DFT results

Crystal  Space group  Case  Functional  Cell volume per atom [Å3/atom]  experiment
Ga3Y6Mg2Si  I4mm  -1.6% biaxial strain in the (001) plane  HSE  23.6  -
Ca3P2  P-3m1  -  r²SCAN  26.5  -
HgTl2Rb2Br6  C2/m  -  r2SCAN+rVV10  36.9  -
LaYNi4Ga2  P-6m2  -  WC  16.9  -
BaPd2Au4  I4/mmm  -  GGA-PBEsol  19.2  -
CdNaF3  R3c  +1% uniaxial strain along [11-20]  GGA-PBEsol  14.4  -
Ca4ClF7  Pm  -  r²SCAN  15.3  -
Mg2MoSe3  P-1  -  r2SCAN+rVV10  20.4  -
SnGeSe3  P21/c  -  r2SCAN+rVV10  27.5  -
AlSrSbO4  P4/nmm  -  r²SCAN  14.4  -
antifluorite Mg2Ge  Fm-3m  -  PET-OMAD-S (machine-learned potential)  21.4  -
HgIn2Se4  I-4  -  r2SCAN+rVV10  28.6  volume = 28.00 Å³/atom (diffraction)
Pd2TbSi  Pnma  -  r²SCAN  17.6  -
Sn2Ge3Se5  R-3m  -  GGA-PBEsol  23.4  -
InGeTe3  R-3  -  rev-vdW-DF2  31.9  -
VCa2O3  C2/m  -  GGA-PBEsol  11.8  -
VAl8Ga7Ag16S32  I-4  -  r2SCANh  21.4  -
MgScRbBr6  P312  -  MACE-MPA-0 (machine-learned potential)  37.4  -
Ba3Sn2  P43212  -  r²SCAN  40.2  -
MoHg3O4  P2/c  -  r2SCAN+rVV10  19.8  -
TiCl4  P2_1/c  -  rVV10  28.3  volume = 29.62 Å³/atom (150 K, diffraction)
Y3RhAu  P21/c  -  r²SCAN  25.3  -
BiAsSe3  R3m  -  r2SCAN+rVV10  26.0  -
ordered Hg0.375Mg0.625S0.875Se0.125  P3m1  -2% biaxial strain in the (0001) plane  SevenNet-l3i5 (machine-learned potential)  24.5  -